Zr3Tc (Immm) was studied in r2SCAN, harmonic, where its ratio of the lowest phonon gap's upper edge to its lower (1 if there is no gap) by r2SCAN equals 1, its zero-point energy by r2SCAN equals 27.2 meV per atom and its vibrational entropy at 298 K by r2SCAN equals 141.6 J/(mol K).
Within harmonic phonons (r2SCAN+rVV10, with PBEsol+U's Born charges), copper metavanadate (CuV2O6) (P-1) is found to have a ratio of the lowest phonon gap's upper edge to its lower (1 if there is no gap) by r2SCAN of 1, a zero-point energy by r2SCAN of 75.4 meV per atom, a vibrational entropy at 298 K by r2SCAN of 159.3 J/(mol K) and a harmonic heat capacity at 298 K by r2SCAN of 162.0 J/(mol K). When CuV2O6 (P-1) is measured, the heat capacity is 175.1 J/(mol K) (powder, 320 K, DSC).
MgCu4Sn-type GdMgNi4 was studied in r2SCAN, harmonic, where its ratio of the lowest phonon gap's upper edge to its lower (1 if there is no gap) by r2SCAN equals 1.09, its zero-point energy by r2SCAN equals 33.1 meV per atom and its vibrational entropy at 298 K by r2SCAN equals 188.4 J/(mol K).
BiSc6S4 (Cmcm) was studied in r2SCAN, harmonic, where its ratio of the lowest phonon gap's upper edge to its lower (1 if there is no gap) by r2SCAN equals 1.17, its zero-point energy by r2SCAN equals 39.4 meV per atom and its vibrational entropy at 298 K by r2SCAN equals 316 J/(mol K).
Within r2SCAN, harmonic, orthorhombic perovskite barium zirconium sulfide (BaZrS3) (element: Ba) is found to have a ratio of the lowest phonon gap's upper edge to its lower (1 if there is no gap) by r2SCAN of 1.03, a zero-point energy by r2SCAN of 34.2 meV per atom, a vibrational entropy at 298 K by r2SCAN of 162.0 J/(mol K), a mean frequency of Ba's vibrations by r2SCAN of 87 cm⁻¹, a mean force constant of Ba by r2SCAN of 70 N/m and a root-mean-square displacement of Ba along one axis at 0 K by r2SCAN of 0.0401 Å. In the lab, it shows a standard entropy of 173.4 J/(mol K) (powder, 298.15 K, low-temperature calorimetry).
Within r2SCAN+rVV10, harmonic, PbTi(BO3)2 (R-3) is found to have a ratio of the lowest phonon gap's upper edge to its lower (1 if there is no gap) by r2SCAN of 1.16, a zero-point energy by r2SCAN of 93.6 meV per atom and a vibrational entropy at 298 K by r2SCAN of 179 J/(mol K).
VSbO5 (C2/c) was studied in r2SCAN, harmonic, where its ratio of the lowest phonon gap's upper edge to its lower (1 if there is no gap) by r2SCAN equals 1.4, its zero-point energy by r2SCAN equals 77.3 meV per atom and its vibrational entropy at 298 K by r2SCAN equals 128.8 J/(mol K).
Ca3AsN (Pnma) was studied in r2SCAN, harmonic, where its ratio of the lowest phonon gap's upper edge to its lower (1 if there is no gap) by r2SCAN equals 1, its zero-point energy by r2SCAN equals 39.7 meV per atom and its vibrational entropy at 298 K by r2SCAN equals 149.0 J/(mol K).
Within r2SCAN, harmonic, Hf4N5 (I4/m) is found to have a ratio of the lowest phonon gap's upper edge to its lower (1 if there is no gap) by r2SCAN of 1.4, a zero-point energy by r2SCAN of 63.7 meV per atom and a vibrational entropy at 298 K by r2SCAN of 190.8 J/(mol K).
LaCuSi3 (I4mm) was studied in r2SCAN, harmonic, where its ratio of the lowest phonon gap's upper edge to its lower (1 if there is no gap) by r2SCAN equals 1.06, its zero-point energy by r2SCAN equals 36.4 meV per atom and its vibrational entropy at 298 K by r2SCAN equals 154.0 J/(mol K).
Zn4Ga2O7 (P63/mmc) was studied in r2SCAN, harmonic, where its ratio of the lowest phonon gap's upper edge to its lower (1 if there is no gap) by r2SCAN equals 1.03, its zero-point energy by r2SCAN equals 63.5 meV per atom and its vibrational entropy at 298 K by r2SCAN equals 264 J/(mol K).
YCu (Pm-3m) was studied in r2SCAN, harmonic, where its ratio of the lowest phonon gap's upper edge to its lower (1 if there is no gap) by r2SCAN equals 1, its zero-point energy by r2SCAN equals 20.4 meV per atom and its vibrational entropy at 298 K by r2SCAN equals 85.4 J/(mol K).
Ba7MgTa16O48 (Cm) was studied in r2SCAN, harmonic, where its ratio of the lowest phonon gap's upper edge to its lower (1 if there is no gap) by r2SCAN equals 1.06, its zero-point energy by r2SCAN equals 65.8 meV per atom and its vibrational entropy at 298 K by r2SCAN equals 1642 J/(mol K).
MgBeSn2P4 (I-4) was studied in r2SCAN, harmonic, where its ratio of the lowest phonon gap's upper edge to its lower (1 if there is no gap) by r2SCAN equals 1.03, its zero-point energy by r2SCAN equals 49.2 meV per atom and its vibrational entropy at 298 K by r2SCAN equals 201.6 J/(mol K).
NiMn2N3 (Immm) was studied in r2SCAN, harmonic, where its ratio of the lowest phonon gap's upper edge to its lower (1 if there is no gap) by r2SCAN equals 1, its zero-point energy by r2SCAN equals 61.6 meV per atom, its vibrational entropy at 298 K by r2SCAN equals 108.6 J/(mol K) and its harmonic heat capacity per volume at 298 K by r2SCAN equals 3.73 MJ/(m³·K).
Sc2TeS2 (Fddd) was studied in r2SCAN, harmonic, where its ratio of the lowest phonon gap's upper edge to its lower (1 if there is no gap) by r2SCAN equals 1, its zero-point energy by r2SCAN equals 35.3 meV per atom and its vibrational entropy at 298 K by r2SCAN equals 153.5 J/(mol K).
Within r2SCAN, harmonic, K3Au7 (Cmmm) is found to have a ratio of the lowest phonon gap's upper edge to its lower (1 if there is no gap) by r2SCAN of 1, a zero-point energy by r2SCAN of 16.3 meV per atom and a vibrational entropy at 298 K by r2SCAN of 501 J/(mol K).
Within r2SCAN, harmonic, Th2Ga4Al3 (Cmce) (element: Al) is found to have a ratio of the lowest phonon gap's upper edge to its lower (1 if there is no gap) by r2SCAN of 1.1, a zero-point energy by r2SCAN of 29.7 meV per atom, a vibrational entropy at 298 K by r2SCAN of 315.9 J/(mol K), a mean frequency of Al's vibrations by r2SCAN of 229 cm⁻¹, a mean force constant of Al by r2SCAN of 92 N/m and a root-mean-square displacement of Al along one axis at 0 K by r2SCAN of 0.0568 Å.
Within r2SCAN, harmonic, hexagonal InGaO3 is found to have a ratio of the lowest phonon gap's upper edge to its lower (1 if there is no gap) by r2SCAN of 1, a zero-point energy by r2SCAN of 66.5 meV per atom and a vibrational entropy at 298 K by r2SCAN of 93.0 J/(mol K).
Within r2SCAN, harmonic, Y4Rh7Ge6 (Im-3m) is found to have a ratio of the lowest phonon gap's upper edge to its lower (1 if there is no gap) by r2SCAN of 1, a zero-point energy by r2SCAN of 30.4 meV per atom and a vibrational entropy at 298 K by r2SCAN of 563 J/(mol K).